Calculated properties

According to PBEsol, ilmenite-type magnesium metagermanate (MgGeO3) has a lowest q = 0 optical phonon frequency ν_opt (minus sign if imaginary) of 197.3 cm⁻¹, an average linear thermal expansion coefficient at 300 K of 7.490 ×10⁻⁶ K⁻¹, a CTE perpendicular to c at 300 K of 6.678 ×10⁻⁶ K⁻¹, a CTE ∥ c at 300 K of 9.114 ×10⁻⁶ K⁻¹, a Gruneisen gamma at 300 K of 1.299 and a molar heat capacity at constant pressure and 300 K of 90.30 J/(mol K). In the lab, it shows a linear thermal expansion coefficient of 7.77 10⁻⁶/K (333 K, X-ray powder diffraction) and a linear thermal expansion coefficient of 6.84 10⁻⁶/K (in the basal plane, 315 K, X-ray powder diffraction).
At the PET-OMAD-S (machine-learned potential) level, 2H-aluminum monophosphide (AlP) shows a lowest q = 0 optical phonon frequency ν_opt (minus sign if imaginary) of 91.82 cm⁻¹, an average linear thermal expansion coefficient at 300 K of 2.058 ×10⁻⁶ K⁻¹, a CTE perpendicular to c at 300 K of 3.681 ×10⁻⁶ K⁻¹, a CTE ∥ c at 300 K of -1.188 ×10⁻⁶ K⁻¹, a Gruneisen gamma at 300 K of 0.302 and a molar heat capacity at constant pressure and 300 K of 41.54 J/(mol K). Experimentally, AlP (F-43m) has a linear thermal expansion coefficient of 4.5 10⁻⁶/K (300 K). Experimentally, AlP (zinc blende, F-43m) has a linear thermal expansion coefficient of 4.5 10⁻⁶/K. Experimentally, AlP (zincblende, F-43m) has a heat capacity of 42 J/(mol K) (298.15 K).
At the PBEsol level, erlichmanite (osmium(IV) sulfide) (OsS2) shows a lowest q = 0 optical phonon frequency ν_opt (minus sign if imaginary) of 142.2 cm⁻¹, an average linear thermal expansion coefficient at 300 K of 5.388 ×10⁻⁶ K⁻¹, a Gruneisen gamma at 300 K of 1.532, a molar heat capacity at constant pressure and 300 K of 62.55 J/(mol K) and an entropy (298.15 K) of 60.30 J/(mol K). In the lab, OsS2 (Pa-3) shows a heat capacity of 14.861 cal/(mol K) (298 K) and a standard entropy of 54.39 J/(mol K) (cubic, 298 K).
According to PBEsol, full-Heusler AlFe2V has a lowest q = 0 optical phonon frequency ν_opt (minus sign if imaginary) of 236.7 cm⁻¹, an average linear thermal expansion coefficient at 300 K of 7.433 ×10⁻⁶ K⁻¹, a Gruneisen gamma at 300 K of 1.679, a molar heat capacity at constant pressure and 300 K of 86.92 J/(mol K) and an entropy (298.15 K) of 82.72 J/(mol K).
According to PBEsol, layered lithium cobalt dioxide (LiCoO2) has a lowest q = 0 optical phonon frequency ν_opt (minus sign if imaginary) of 247.3 cm⁻¹, an average linear thermal expansion coefficient at 300 K of 11.30 ×10⁻⁶ K⁻¹, a CTE perpendicular to c at 300 K of 7.974 ×10⁻⁶ K⁻¹, a CTE ∥ c at 300 K of 17.96 ×10⁻⁶ K⁻¹, a Gruneisen gamma at 300 K of 1.388 and a molar heat capacity at constant pressure and 300 K of 72.84 J/(mol K). In experiments on LiCoO2 (R-3m), the linear thermal expansion coefficient is 13 10⁻⁶/K (polycrystal, 95% dense, 323 to 673 K, dilatometry) and the heat capacity is 71.56 J/(mol K) (298.15 K, adiabatic calorimetry).
At the PET-OMAD-S (machine-learned potential) level, CuW [P4/nmm] shows a lowest q = 0 optical phonon frequency ν_opt (minus sign if imaginary) of 92.45 cm⁻¹, an average linear thermal expansion coefficient at 300 K of 8.514 ×10⁻⁶ K⁻¹, a CTE perpendicular to c at 300 K of 6.232 ×10⁻⁶ K⁻¹, a CTE ∥ c at 300 K of 13.08 ×10⁻⁶ K⁻¹, a Gruneisen gamma at 300 K of 1.924 and a molar heat capacity at constant pressure and 300 K of 48.30 J/(mol K).
According to PET-OMAD-S (machine-learned potential), Ti3Pt [Pm-3n] has a lowest q = 0 optical phonon frequency ν_opt (minus sign if imaginary) of 121.7 cm⁻¹, an average linear thermal expansion coefficient at 300 K of 9.310 ×10⁻⁶ K⁻¹, a Gruneisen gamma at 300 K of 1.685, a molar heat capacity at constant pressure and 300 K of 94.48 J/(mol K) and an entropy (298.15 K) of 122.40 J/(mol K).
At the PET-OMAD-S (machine-learned potential) level, calcium dihydride (CaH2) [Fm-3m] shows a lowest q = 0 optical phonon frequency ν_opt (minus sign if imaginary) of 724.3 cm⁻¹, an average linear thermal expansion coefficient at 300 K of 16.79 ×10⁻⁶ K⁻¹, a Gruneisen gamma at 300 K of 1.384, a molar heat capacity at constant pressure and 300 K of 38.97 J/(mol K) and an entropy (298.15 K) of 35.97 J/(mol K). In experiments on CaH2 (Pnma), the heat capacity is 41 J/(mol K) (single crystal, 298 K) and the standard entropy is 41.4 J/(mol K) (single crystal, 298 K).
At the PBEsol level, Rh2CaP2 [I4/mmm] shows a lowest q = 0 optical phonon frequency ν_opt (minus sign if imaginary) of 97.69 cm⁻¹, an average linear thermal expansion coefficient at 300 K of 11.29 ×10⁻⁶ K⁻¹, a Gruneisen gamma at 300 K of 2.058, a molar heat capacity at constant pressure and 300 K of 116.80 J/(mol K) and an entropy (298.15 K) of 136.30 J/(mol K).
According to PBEsol, defect chalcopyrite zinc gallium telluride (ZnGa2Te4) [I-4] has a lowest q = 0 optical phonon frequency ν_opt (minus sign if imaginary) of 57.51 cm⁻¹, an average linear thermal expansion coefficient at 300 K of 8.773 ×10⁻⁶ K⁻¹, a Gruneisen gamma at 300 K of 0.678, a molar heat capacity at constant pressure and 300 K of 169.19 J/(mol K) and an entropy (298.15 K) of 295.05 J/(mol K). Experimentally, ZnGa2Te4 (phase not stated) has a heat capacity of 174.8 J/(mol K) (300 K, smoothed values).
According to PBEsol, hcp Ru [P63/mmc] (at 4.5 GPa) has a lowest q = 0 optical phonon frequency ν_opt (minus sign if imaginary) of 200.0 cm⁻¹, an average linear thermal expansion coefficient at 300 K of 5.373 ×10⁻⁶ K⁻¹, a CTE perpendicular to c at 300 K of 4.822 ×10⁻⁶ K⁻¹, a CTE ∥ c at 300 K of 6.473 ×10⁻⁶ K⁻¹, a Gruneisen gamma at 300 K of 2.019 and a molar heat capacity at constant pressure and 300 K of 23.64 J/(mol K). In experiments on Ru (P63/mmc) at ambient pressure, the linear thermal expansion coefficient is 6.4 10⁻⁶/K (polycrystal, 298 K, CRC Handbook value) and the heat capacity is 24.1 J/(mol K) (293 K). In experiments on Ru (hcp, P63/mmc) at ambient pressure, the linear thermal expansion coefficient is 6.7 10⁻⁶/K (in the basal plane, 300 K). In experiments on Ru (hexagonal, P63/mmc) at ambient pressure, the linear thermal expansion coefficient is 8.63 10⁻⁶/K (along c, 298 K).
At the PBEsol level, tantalum monophosphide (TaP) [I41md] (at 8 GPa) shows a lowest q = 0 optical phonon frequency ν_opt (minus sign if imaginary) of 150.0 cm⁻¹, an average linear thermal expansion coefficient at 300 K of 4.279 ×10⁻⁶ K⁻¹, a Gruneisen gamma at 300 K of 1.360, a molar heat capacity at constant pressure and 300 K of 42.64 J/(mol K) and an entropy (298.15 K) of 46.04 J/(mol K).
At the PBEsol level, Ta2MoN3 [P-6m2] shows a lowest q = 0 optical phonon frequency ν_opt (minus sign if imaginary) of 120.9 cm⁻¹, an average linear thermal expansion coefficient at 300 K of 5.020 ×10⁻⁶ K⁻¹, a CTE perpendicular to c at 300 K of 4.176 ×10⁻⁶ K⁻¹, a CTE ∥ c at 300 K of 6.707 ×10⁻⁶ K⁻¹, a Gruneisen gamma at 300 K of 1.777 and a molar heat capacity at constant pressure and 300 K of 116.82 J/(mol K).
According to PBEsol, niobium(III) nitride (NbN) [I41md] has a lowest q = 0 optical phonon frequency ν_opt (minus sign if imaginary) of 223.0 cm⁻¹, an average linear thermal expansion coefficient at 300 K of 4.227 ×10⁻⁶ K⁻¹, a CTE perpendicular to c at 300 K of 4.242 ×10⁻⁶ K⁻¹, a CTE ∥ c at 300 K of 4.197 ×10⁻⁶ K⁻¹, a Gruneisen gamma at 300 K of 1.513 and a molar heat capacity at constant pressure and 300 K of 36.62 J/(mol K). Experiment gives NbN (cubic, Fm-3m) a linear thermal expansion coefficient of 10.1 10⁻⁶/K (293 to 1273 K) and a heat capacity of 45 J/(mol K). Experiment gives NbN (phase not stated) a linear thermal expansion coefficient of 10.1 10⁻⁶/K (293 to 543 K).
According to PBEsol, SnCuLi2 [F-43m] has a lowest q = 0 optical phonon frequency ν_opt (minus sign if imaginary) of 143.0 cm⁻¹, an average linear thermal expansion coefficient at 300 K of 21.75 ×10⁻⁶ K⁻¹, a Gruneisen gamma at 300 K of 1.550, a molar heat capacity at constant pressure and 300 K of 92.16 J/(mol K) and an entropy (298.15 K) of 116.72 J/(mol K).
According to PBEsol, D022 titanium trialuminide (TiAl3) (at 6 GPa) has a lowest q = 0 optical phonon frequency ν_opt (minus sign if imaginary) of 218.9 cm⁻¹, an average linear thermal expansion coefficient at 300 K of 8.559 ×10⁻⁶ K⁻¹, a CTE perpendicular to c at 300 K of 8.604 ×10⁻⁶ K⁻¹, a CTE ∥ c at 300 K of 8.467 ×10⁻⁶ K⁻¹, a Gruneisen gamma at 300 K of 1.426 and a molar heat capacity at constant pressure and 300 K of 87.80 J/(mol K). Measurements on TiAl3 (I4/mmm) at ambient pressure find a linear thermal expansion coefficient of 13.5 10⁻⁶/K and a linear thermal expansion coefficient of 14 10⁻⁶/K. Measurements on TiAl3 (I4/mmm) at ambient pressure find a heat capacity of 98.38 J/(mol K) (298 K).